Calculated properties

## C$_7$H$_4$BrNO in P2$_1$
r²SCAN0 results
computed band gap: 4.4 eV

## LiYCr$_2$O$_8$ in I$\bar{4}$m2
hybrid DFT (HSE06) results
computed band gap: 3.5 eV

## InGa3As2Sb2 in R3m, +3% biaxial strain in the (11-20) plane
r²SCAN0+SOC results
computed band gap: 0.4 eV

## NiRhAl$_2$ in Pmma
DFT (r2SCAN) results
computed band gap: 0.0 eV

## Al$_2$In$_2$PAsSb$_2$ in Amm2
r²SCAN+rVV10 results
computed band gap: 0.5 eV

## Cu15Ta3Nb2S20 in P-42m
hybrid DFT (HSE06) results
computed band gap: 2.7 eV

## HoCoO$_3$ in Pnma
HSE06+D3 results
remark: 4f levels left out
computed band gap: 3.2 eV

## AgPd in P3m1
rev-vdW-DF2 results
computed band gap: 0.0 eV

## UAsTe in I4/mmm
hybrid DFT (HSE06) results
computed band gap: 0.0 eV
experimental value: band gap = 0 eV (UGeTe type, metallic, no gap)

## CsIn$_5$S$_8$ in C2/m
hybrid DFT (HSE06) results
computed band gap: 2.3 eV

## CdSO4 in Cmcm, orthorhombic
HSE06 with spin-orbit coupling results
computed band gap: 5.0 eV

## Pd8Te in I4/mmm
BEEF-vdW results
computed band gap: 0.0 eV

## Hf$_2$Se$_3$S in Pmn2$_1$
r²SCAN+rVV10 results
computed band gap: 0.9 eV
experimental value: Hf2Se3S (alloy, P-3m1): band gap = 1.35 eV (300 K, optical absorption edge)

## TaWIr$_6$ in P$\bar{6}$m2
DFT (r2SCAN) results
computed band gap: 0.0 eV

## Ag$_{16}$Cd$_7$PdGe$_8$S$_{32}$ in P1
r²SCANh results
computed band gap: 1.1 eV

## Na$_2$Sb(SO$_4$)F$_3$ in Cmce
hybrid DFT (HSE06) results
computed band gap: 6.0 eV